DFT results

We ran r²SCAN+U on orthorhombic manganese orthogermanate in Imma and found that its modulus of rigidity is 62.7 GPa, its Young's modulus is 166 GPa, its Poisson ratio is 0.32, its volumetric mass density is 5.11 g/cc, its bulk modulus is 157 GPa and its universal elastic anisotropy (A_U) is 0.09. When Mn2GeO4 (Imma) is measured, the density is 5.13 g/cm³ (β, modified spinel, X-ray density, quenched from high pressure, X-ray diffraction). When Mn2GeO4 (olivine, Pnma) is measured, the bulk modulus is 123 GPa (powder, 300 K, high-pressure synchrotron x-ray diffraction). When tetragonal CaFe2S4 in I4/m is calculated with PBEsol, the compression modulus is 29 GPa. When a Cu monovacancy in cubic La3Cu3Sb4 in I-43d (Δμ at the growth limit of lowest defect ΔH_f) is calculated with r²SCAN with HSE06 band edges, the formation energy with the Fermi level at midgap is 0.18 eV. We ran r²SCAN+rVV10 on monoclinic Ba2SnBr in C2/m and found that its resistivity–mean free path product along the worst axis is 910 ×10⁻¹⁶ Ω m². When tetragonal Si2BP in I-42d is calculated with r²SCAN, the vibrational Helmholtz energy A_vib at 50 K is 80 meV per atom, the vibrational Helmholtz energy A_vib at 100 K is 79 meV per atom, the vibrational Helmholtz energy A_vib at 200 K is 74 meV per atom, the vibrational Helmholtz energy A_vib at 298 K is 63 meV per atom, the vibrational Helmholtz energy A_vib at 600 K is -6 meV per atom and the vibrational Helmholtz energy A_vib at 1000 K is -150 meV per atom. When monoclinic TiAsTe4 in C2/m is calculated with r²SCAN+rVV10, the modulus of rigidity is 16.7 GPa, the Young's modulus is 43.5 GPa, the Poisson ratio is 0.30, the volumetric mass density is 6.25 g/cc, the bulk modulus is 33.5 GPa and the universal elastic anisotropy (A_U) is 2.4. When Zr2SnS2Se4 in P3m1 (on the lattice of Zr2TiS2Se4) is calculated with rVV10, the lowest ω_opt(Γ) (< 0 if imaginary) is 25.11 1/cm. When monoclinic Na2Mn2CrO6 in C2 is calculated with r²SCAN+U, the Weiss temperature is 23 K. We ran r²SCAN with HSE06 band edges on S vacancy in Y2ScInS6 in R3 (site 9b at 0.04 0.68 0.27, in the growth that favours it most) (remark: further charges may be stable) and found that its formation energy in the +2 charge state with the Fermi level at the valence band maximum is -1.41 eV and its formation energy in the 0 charge state with the Fermi level at the valence band maximum is 1.76 eV. When ZrNb2Pt in Ama2 (at 3 GPa) is calculated with r²SCAN-L, the DOS within ~0.2 eV of E_F is 0.665 states/eV per atom. We ran r²SCAN on glassy NiFeB (atomic ratio Ni:Fe:B = 57:33:10) (remark: a learned potential made the glass) and found that its specific heat capacity in the harmonic approximation at 500 K is 0.452 J/(g K) and its specific heat capacity in the harmonic approximation at 600 K is 0.458 J/(g K). We ran r²SCAN+rVV10 with HSE06 band edges on an Ag monovacancy in tetragonal ordered AgIn0.5Ga0.5Te2 in I-4 (site at 0 0 0, multiplicity 2, Wyckoff letter a) and found that its ε(0/1−) − E_v is 0.04 eV and its E_c − ε(0/1−) is 1.09 eV. When a (21-32) slab of trigonal SrCa2O3 in P-3m1 (SrCa2O3-terminated, with SrCa2O3 beneath, from the bulk band edges) is calculated with r²SCAN, the surface electron affinity (EA) is 0.25 eV. We ran r²SCAN on rhombohedral CaPd(BO3)2 in R-3 (evaluated at temperature T = 300 K) and found that its Λ_median of heat-carrying phonons is 53 nm, its v_median of heat-carrying phonons is 3.7 km/s and its median τ_ph (heat carriers) is 12 ps. When Li4ZrS4 in I-42m is calculated with HSE06+BSE, the ground-state direct-exciton binding energy is 1.223 eV, the excitation energy of the lowest-lying bright excitonic state is 3.328 eV and the refractive index n at 589 nm with electron-hole interaction is 2.211. We ran r²SCAN+rVV10 on monoclinic Y3HfSb4 in P2/c and found that its mean atomic volume is 27.9 Å^3/atom. When Pt6In2B in Fm-3m is calculated with r²SCAN, the Pt 5d projected DOS at the Fermi level (states/eV per Pt atom) is 0.48, the In 5s projected DOS at the Fermi level (states/eV per In atom) is 0.022, the In 5p projected DOS at the Fermi level (states/eV per In atom) is 0.40 and the B 2p projected DOS at the Fermi level (states/eV per B atom) is 0.25. When orthorhombic BaAlGe3 in Fmm2 is calculated with r²SCAN, the modulus of rigidity is 26.8 GPa, the Young's modulus is 69.7 GPa, the Poisson ratio is 0.30, the volumetric mass density is 5.45 g/cc, the bulk modulus is 58.3 GPa and the universal elastic anisotropy (A_U) is 0.95. When tetragonal Ba4SbAsO in I4mm is calculated with r²SCAN and r²SCAN+rVV10, the static k value is 25.8. We ran r²SCAN shifted to the HSE06 gap on pyrite-type manganese diselenide and found that its absorption coefficient at 589 nm from direct transitions is 13 per μm and its ideal PCE at 0.5 μm absorber thickness (direct transitions only) is 21.1 %. We ran r²SCAN on pyrochlore La2Hf2O7 in Fd-3m (at 300 K) and found that its Λ_median of heat-carrying phonons is 25 nm, its v_median of heat-carrying phonons is 3.1 km/s and its median τ_ph (heat carriers) is 6.0 ps. When monoclinic In2SiTe6 in C2/c is calculated with HSE06 + spin-orbit coupling, the carrier concentration n = p in the undoped material at 600 K is 1.7e+15 cm⁻³ and the carrier concentration n = p in the undoped material at 900 K is 1.7e+17 cm⁻³. When FeNi5Al2 in Pbam is calculated with r²SCAN, the slope of ln(magnetic moment) vs. ln(volume) is 0.56 and the bulk modulus is 193 GPa. We ran r²SCAN+rVV10 on a tetragonal WB (001)/tetragonal HgCdTe2 (001) [zincblende (100)] stack (remark: this method failed a lab check: work of separation) and found that its work of separation W_sep is 0.92 J m-2.